DFT results

With GGA-PBEsol, we obtain for tetragonal Fe2Ni3PtRe4 (P4mm) a net magnetic moment μ of 0.43 μ_B/atom. Calculations on AgMnAtO6 (P312) with r²SCAN yield a net magnetic moment μ of 0.33 μ_B/atom. With r²SCAN, we obtain for rhombohedral Cr2MgSe6Sn (R3) a net magnetic moment μ of 0.60 μ_B/atom. When EuC2 (I4/mmm) is measured, the saturation moment per atom is 2.333 μB (magnetization). With r²SCAN, we obtain for EuC2 (I4/mmm) a net magnetic moment μ of 0.00 μ_B/atom. With r2SCAN+U, we obtain for tetragonal Cl2Cu3O4Sr2 (I4/mmm) a net magnetic moment μ of 0.09 μ_B/atom. With HSE06, we obtain for NiCo4Ge2 (R-3m) (remark: doubtful: the cells may be in different spin or electronic states, so their differences needn't come from the stated change) a net magnetic moment μ of 0.85 μ_B/atom. Calculations on monoclinic CeK3Pu2Se6 (C2/m) with r2SCAN+rVV10 yield a net magnetic moment μ of 0.92 μ_B/atom. With r²SCAN, we obtain for orthorhombic Fe2MnPd5 (Pbam) a net magnetic moment μ of 0.00 μ_B/atom. Calculations on TiTa2Se4 (C2/m) with r2SCAN+rVV10 (remark: the magnetic order is undecided) yield a net magnetic moment μ of 0.19 μ_B/atom. Calculations on rhombohedral Ba2BiLuO6 (R-3) with r2SCANh yield a net magnetic moment μ of 0.00 μ_B/atom. Calculations on rhombohedral C2Ta2Zr (R-3m) with r²SCAN yield a net magnetic moment μ of 0.00 μ_B/atom. With r²SCAN, we obtain for tetragonal AsScTi (P4/nmm) a net magnetic moment μ of 0.00 μ_B/atom.